{"compound": "VWSi4", "space_group": "Cmmm, No. 65", "method": "DFT (r2SCAN)", "remark": "without LO-TO splitting", "highest-frequency Γ mode without LO–TO splitting [1/cm]": 440}
{"compound": "ScOCl", "space_group": "R-3m, No. 166", "method": "r2SCAN+rVV10", "calculated band gap [eV]": 4.0}
{"compound": "H3C–Si–O–Si(O)(O)–NH2 dimers at +0.5% strain", "method": "VASP (PBE, initial state)", "ΔEB(O 1s) [eV]": -0.42, "Si 2p binding energy shift of the right atom [eV]": 1.41}
{"compound": "Ga2AlN3", "space_group": "I-4m2, No. 119", "system": "(001) in-plane biaxial strain of -1%", "method": "DFT-PBE", "calculated minimum direct band gap [eV]": 2.584, "measured": "Ga2AlN3 (alloy, P63mc): band gap = 4.09 eV (film, photoluminescence peak)"}
{"compound": "CoF3", "space_group": "R-3c, No. 167", "method": "DFT (r2SCAN)", "D_calc [g/cc]": 4.00, "energy relative to the most stable decomposition products [meV per atom]": -120, "cohesive energy of the solid [eV/atom]": 4.00, "measured": "density = 3.88 g/cm³ (hexagonal), cohesive energy = 3.77 eV per atom (heats of formation)"}
{"compound": "CuAg3I4", "space_group": "P-43m, No. 215", "method": "PET-OMAD-S (machine-learned potential)", "mean atomic volume [Å³/atom]": 32}
{"compound": "2H delafossite CuInO2", "system": "at a pressure of 2 GPa", "method": "DFT-PBEsol", "remark": "without LO-TO splitting", "highest-frequency Γ mode without LO–TO splitting [1/cm]": 724, "measured": "CuInO2 (3-layer polytype, R-3m) at ambient pressure: highest zone-centre phonon = 678 cm⁻¹ (powder, Raman)"}
{"compound": "PtRhCu2", "space_group": "I-4m2, No. 119", "method": "DFT-PBE", "magnetization M [μ_B/atom]": 0.2}
{"compound": "ZrSe3", "space_group": "P21/m, No. 11", "method": "HSE06+D3", "ΔHf [eV/atom]": -1.3}
{"compound": "MgCdZn4O6", "space_group": "Cm", "method": "HSE06@PBE", "calculated minimum direct band gap [eV]": 2.342}
{"compound": "Tl2BiF5", "space_group": "Amm2, No. 38", "method": "r2SCAN+rVV10", "calculated band gap [eV]": 3.1}
{"compound": "orthorhombic perovskite CaZrS3", "method": "DFT (r2SCAN)", "D_calc [g/cc]": 3.39, "energy relative to the most stable decomposition products [meV per atom]": 25, "cohesive energy of the solid [eV/atom]": 5.36}